Calculated properties

rMS-RPBEl run on MnMg2Cl6 (C2/m), spin polarization neglected (remark: doubtful: it includes the strain energy of another functional's geometry) finished: ΔE vs. FM start = 2691 meV per Mn atom
r2SCAN + SOC run on TaNdNaKO5 (P4/nmm), n-type carriers finished: thermopower at 900 K for a doping level of 1e+18 cm⁻³ = -626 μV/K, thermopower at 900 K for a doping level of 1e+19 cm⁻³ = -428 μV/K, thermopower at 900 K for a doping level of 1e+20 cm⁻³ = -234 μV/K, thermopower at 900 K for a doping level of 1e+21 cm⁻³ = -74 μV/K
r2SCAN + SOC run on NaCl-type lutetium nitride (remark: The undoped crystal's own electrons and holes change the coefficient by 10 μV/K or more up to 10¹⁹ per cm³ at 300 K, up to 10²⁰ at 600 K and up to 10²⁰ at 900 K, and the second set's often at heavier doping and lower temperature too. Those values, of which some even have their sign reversed, hang on the gap, and on giving electrons and holes the same relaxation time. r2SCAN usually makes a gap too narrow) finished: intrinsic Seebeck coefficient at 300 K = -171 μV/K, intrinsic Seebeck coefficient at 600 K = -111 μV/K, intrinsic Seebeck coefficient at 900 K = -88 μV/K
HSE12s run on ordered AlP0.5Sb0.5 (C2/m) (remark: without LO-TO splitting) finished: ω_max(Γ) = 320 cm⁻¹
DFT (r2SCAN) run on AlPtRh (I4mm) finished: average Bader charge of Rh = -1.07 e, average Bader charge of Pt = -1.14 e, average Bader charge of Al = 2.21 e
DFT (r2SCAN) run on Ni14PtFe (Amm2), -0.75% (100) biaxial strain finished: magnetic moment per atom = 0.88 μB per atom
r2SCAN+U run on NiBi2O6 (P42/mnm), (110) face (remark: with the H2O split) finished: ΔE_ads(H2O) at a metal/metalloid cation site = -1.81 eV, E_ads(CO) − E_ads(H2O) on a metal or metalloid ion = 1.38 eV
hybrid DFT (HSE06) run on CsNbB2O6 (Pmn21), (110) surface, ending in B over 2 O, from the bulk band edges finished: surface EA = 2.34 eV
DFT (r2SCAN) run on CuScSi (P21/m) finished: E_f = -0.70 eV/atom
r2SCAN+rVV10 run on BiInPo (Pnma) finished: energy above the ground-state hull = 0.0 meV per atom, cohesive energy per atom = 2.75 eV/atom, crystallographic density Dx = 8.18 g/cm3, E_form (SOC) = -0.149 eV/atom
DFT (r2SCAN) run on powellite (calcium molybdate), +0.8% (100) biaxial strain finished: volume = 13.1 Å^3/atom [experiment: unstrained CaMoO4 (I41/a): volume 12.98 Å³/atom (diffraction)]
DFT (r2SCAN) run on La2YNi2 (P4/mbm) finished: nickel electric field gradient (Vzz) = 2.72 ×10²¹ V/m², nickel electric field gradient (EFG) asymmetry parameter = 0.33, magnitude of e²qQ/h at the Ni site = 10.6 MHz, highest-frequency Ni NQR line = 5.42 MHz